DFT results

- CdGa2O4 spinel, start: r²SCAN: G0W0 from r²SCAN min. E_g^dir (G0W0, r2SCAN start) 3.98 eV, r2SCAN-based G0W0 direct–fundamental gap difference 0.07 eV; vs measured: band gap 3.5 eV (powder, diffuse reflectance)
- Li4(O2)F3 (R-3m): DFT (PBEsol) (remark: the magnetic order is undecided) max. atomic moment 0.32 Bohr magnetons, magnetization 0.16 T, magnitude of the spin polarization at the Fermi level 98 %, E(lowest non-FM order) − E(FM) 0.0 meV per magnetic atom
- cubic perovskite KTaO3, at a pressure of 5 GPa: DFT-LDA electron effective mass m* 0.37 m_e; vs measured: KTaO3 (perovskite, Pm-3m) at ambient pressure: electron mass 0.8 m_e (density-of-states, Seebeck coefficient)
- LaRh2Si2 (I4/mmm): DFT (PBEsol) mass per unit volume 7.771 g/cm^3, average nearest-neighbor distance ⟨d_NN⟩ 2.554 Å, cell parameter a 4.090 Å, unit cell dimension c 10.24 Å, average nearest-neighbor distance at the 4-coordinate Rh site 2.399 Å
- C15 LuAl2: DFT (PBEsol) resistivity ρ at 300 K 24.4 micro-ohm cm
- WNiB2 (P21/m), (101) surface, no spin: r2SCAN meta-GGA surface energy 2.59 J m-2
- BaAuSF (P42/ncm): r²SCAN+rVV10 mass per unit volume 7.34 g/cm^3, formation energy ΔE_cp relative to the most competing phases -41 meV/atom, crystal binding energy relative to isolated atoms 4.79 eV per atom
- antifluorite Mg2Sn, under biaxial strain of -1.5% in the (001) plane: r2SCAN meta-GGA lowest q = 0 optical phonon frequency ν_opt (minus sign if imaginary) 200.5 cm⁻¹
- CaCu5-type LaCu5 (P6/mmm): r2SCAN meta-GGA ΔE_f -0.14 eV per atom; vs measured: formation enthalpy -75.7 kJ/mol, or -0.131 eV/atom (298 K)
- GaScN2 (R3m), lattice fixed to that of GaAlN2: DFT (PBE) electron effective mass m* 0.26 m_e
- zinc-doped CuGaSe2 containing 50 mol% CuInSe2, with a dopant concentration of 10^15.7 cm⁻³, grown at 450 °C with anion and copper shares of 1 and 1 respectively: VASP (PBEsol with hybrid band edges) common logarithm of the number of holes per cubic centimeter 16.92, log10 of the compensating charge concentration in cm⁻³ 19.53, dopant supersaturation -0.846 eV
- Cd4TeS3 (P-43m): PET-OMAD-S (machine-learned potential) mean atomic volume 26.9 Å³ per atom
- defect chalcopyrite HgGa2Te4: r²SCAN+rVV10 ε_s 13.8
- K3FeTe2O9 (P-1): r2SCAN meta-GGA mass per unit volume 4.35 g/cm^3, formation energy ΔE_cp relative to the most competing phases 3 meV/atom, crystal binding energy relative to isolated atoms 4.00 eV per atom
- Cs3Sc2Sb3 (C2/m): r2SCAN meta-GGA mean atomic volume 42.1 Å³ per atom
- CaAgZn (Pnma): r2SCAN meta-GGA mean atomic volume 21.8 Å³ per atom
- In2SeS (P4/nmm): r²SCAN+rVV10 calculated band-gap energy 0.06 eV
- AlBAs2 (P-4m2): DFT (PBEsol) mass per unit volume 4.318 g/cm^3, average nearest-neighbor distance ⟨d_NN⟩ 2.216 Å, cell parameter a 3.646 Å, unit cell dimension c 5.427 Å, average nearest-neighbor distance at the 4-coordinate As site 2.279 Å
- Fe4Ni5Ge3 (I-4m2): DFT (PBEsol) max. atomic moment 2.50 Bohr magnetons, magnetization 0.89 T, magnitude of the spin polarization at the Fermi level 51 %, E(lowest non-FM order) − E(FM) 62 meV per magnetic atom
- HgVO3 (C2/m): r²SCAN+rVV10 ΔE_f -1.89 eV per atom
- cubic ZnSe, under biaxial strain of +2% in the (111) plane: DFT (PBEsol) lowest q = 0 optical phonon frequency ν_opt (minus sign if imaginary) 199.1 cm⁻¹, mean phonon thermal conductivity κ_ph at a temperature of 300 K 16.71 W m-1 K-1, lattice thermal conductivity perpendicular to the c axis at 300 K 16.40 W m-1 K-1, lattice thermal conductivity κ_L along c at 300 K 17.32 W m-1 K-1, lattice thermal conductivity (κ_xx + κ_yy + κ_zz)/3 at 300 K with one isotope per element 17.60 W m-1 K-1; vs measured: unstrained ZnSe (F-43m): thermal conductivity 0.19 W/(cm K) (298 K); unstrained ZnSe (cubic, F-43m): thermal conductivity 18 W/(m K) (single crystal)
- LiSr2Mg7P2 (P4/nmm): DFT (PBEsol) magnetization M 0.00 μ_B/atom
- rock-salt BaS (Fm-3m): DFT-LDA polycrystalline longitudinal elastic wave velocity v_l 4.385 km s⁻¹, transverse sound velocity v_t of the polycrystalline aggregate 2.453 km s⁻¹, Debye temperature (elastic) 259.1 K
- TiNiGe half-Heusler: DFT (PBEsol) single-crystal elastic constant C44 99.94 GPa, Voigt-Reuss-Hill Poisson ratio ν_VRH 0.262, polycrystalline longitudinal elastic wave velocity v_l 6.421 km s⁻¹, transverse sound velocity v_t of the polycrystalline aggregate 3.644 km s⁻¹, Debye temperature (elastic) 493.9 K
- NbRhGe (Pnma): DFT (PBE) ΔE_f -0.62 eV per atom
- MnFeIr4 (P4mm): r2SCAN meta-GGA mass per unit volume 17.78 g/cm^3, crystal binding energy relative to isolated atoms 6.25 eV per atom, DOS at E_F 0.728 per eV per atom
- LiAu(OH)2 (Pccm): r²SCAN+D4 magnetization M 0.00 μ_B/atom
- Tl3VO4 (R3m): DFT (PBE) ΔE_f -1.54 eV per atom
- TlIn3Cl4 (R3): r²SCAN+rVV10 mass per unit volume 5.01 g/cm^3, crystal binding energy relative to isolated atoms 2.97 eV per atom
- CaMgSb (I4/mmm): r²SCAN+rVV10 mass per unit volume 3.90 g/cm^3, formation energy ΔE_cp relative to the most competing phases 14 meV/atom, crystal binding energy relative to isolated atoms 3.15 eV per atom, DOS at E_F 0.21 per eV per atom
- orthorhombic ZnSiN2, uniaxially strained by -1.5% along [100]: DFT (PBEsol) mean atomic volume 10.2 Å³ per atom
- K2AgRhF6 (Cc): r2SCAN meta-GGA mean atomic volume 15.8 Å³ per atom